Simulation summary

| Crystal | Space group | Theory | Incompressibility [GPa] | observed |
|---|---|---|---|---|
| ZrRu2Ge | No. 123 | PBEsol | 223 | - |
| Hf3Rh5 | No. 55 | r²SCAN | 209 | - |
| Pd4Pt2Bi | No. 12 | r²SCAN | 176 | - |
| Y8CoGa2 | No. 12 | r²SCAN | 51 | - |
| MgGeTeO6 | P-31c | r2SCAN+rVV10 | 144 | - |
| HfNiPdIn | No. 216 | r²SCAN | 160 | - |
| potassium plumbate | No. 36 | r2SCAN+rVV10 | 47 | - |
| C8H18O12U | No. 2 | r2SCAN+rVV10 | 17 | - |
| NH4GdP4O12 | No. 15 | r²SCAN | 38 | - |
| PdPtCu2 | No. 225 | r²SCAN | 195 | - |
| TaNbMo2As8 | Pm | MACE-MPA-0 (machine-learned potential) | 151 | - |
| Ca3Sb2Te2S4 | R-3m | r2SCAN+rVV10 | 41 | - |
| HfNbRuZn | I4/mmm | HSE06 | 169 | - |
| Ir4Ga4AlB | No. 12 | PET-OMAD-S (machine-learned potential) | 177 | - |
| Te3Se | No. 12 | r2SCAN+rVV10 | 51 | - |
| CoNi3Al4 | No. 123 | r²SCAN | 177 | - |
| SiSe | Cmc21 | r2SCAN+rVV10 | 30 | - |
| Hf5Te4 | No. 87 | r²SCAN | 83 | - |
| L21 Ni2ZnGe | - | r²SCAN | 177 | - |
| PtPd4Ag2Au2 | No. 71 | PET-OMAD-S (machine-learned potential) | 173 | - |
| cubanite (CuFe2S3) | - | revPBE | 59 | bulk modulus 64 GPa (orthorhombic cubanite, powder, 300 K, XRD volume compression) |
| MgAl10O16 | No. 8 | r²SCAN | 207 | - |
| Rb2SeCl6 | No. 225 | r²SCAN | 15 | - |
| YMn2P2 | I4/mmm | MACE-MPA-0 (machine-learned potential) | 141 | - |